Benchmark for C15 ZrV2 (Fd-3m)

### Volume
| source | value | notes |
|---|---|---|
| PBE+D3 | 15.83 Å³/atom | calculated |
| r²SCAN+rVV10 | 16.31 Å³/atom | calculated |
| DFT-LDA | 15.44 Å³/atom | calculated |
| DFT (PBE) | 16.56 Å³/atom | calculated |
| PBE0 | 17.82 Å³/atom | calculated |
| hybrid DFT (HSE06) | 16.12 Å³/atom | calculated |
| DFT (PBEsol) | 15.91 Å³/atom | calculated |
| vdW-DF3-opt2 | 16.14 Å³/atom | calculated |
| LAK | 18.38 Å³/atom | calculated |
| revTPSS | 16.15 Å³/atom | calculated |
| MACE-MPA-0 (machine-learned potential) | 16.58 Å³/atom | calculated |
| DFT (r2SCAN) | 16.45 Å³/atom | calculated |
| HSEsol | 16.98 Å³/atom | calculated |
| PET-MAD-S 1.6 (machine-learned potential) | 16.73 Å³/atom | calculated |
| measured | 17.09 Å³/atom | diffraction |
| measured | 17.01 Å³/atom | diffraction |

### Band gap
| source | value | notes |
|---|---|---|
| vdW-DF2 | 0.00 eV | calculated |
| hybrid DFT (HSE06) | 0.00 eV | calculated |
| DFT-LDA | 0.00 eV | calculated |
| LDA+SOC | 0.00 eV | calculated |
| DFT (PBEsol) | 0.00 eV | calculated |
| r²SCAN+SOC | 0.00 eV | calculated |
| DFT (r2SCAN) | 0.00 eV | calculated |
| revTPSS | 0.00 eV | calculated |
| TPSS | 0.00 eV | calculated |
| optB88-vdW | 0.00 eV | calculated |
| AM05 | 0.00 eV | calculated |
| revPBE | 0.00 eV | calculated |
| DFT (PBE) | 0.00 eV | calculated |
| r²SCAN+rVV10 | 0.00 eV | calculated |
| measured | 0 eV | a metal, no gap |

### Debye temperature
| source | value | notes |
|---|---|---|
| DFT (PBE) | 149 K | calculated |
| vdW-DF3-opt2 | 184 K | calculated |
| DFT (PBEsol) | 191.5 K | calculated |
| DFT-LDA | 218 K | calculated |
| optB86b-vdW | 180 K | calculated |
| PBE+D3 | 202 K | calculated |
| PET-MAD-S 1.6 (machine-learned potential) | 283.9 K | calculated |
| SevenNet-0 (machine-learned potential) | 79.98 K | calculated |
| rVV10 | 156 K | calculated |
| vdW-DF2 | 147 K | calculated |
| optB88-vdW | 178 K | calculated |
| BEEF-vdW | 151 K | calculated |
| BLYP | 148 K | calculated |
| DFT (r2SCAN) | 310 K | calculated |
| measured | 219 K | Laves phase, calorimetric |
| measured | 229.5 K | polycrystal, 295 K, from elastic constants, resonant ultrasound spectroscopy |
| measured | 230 K | from the room-temperature elastic constants, on a polycrystal |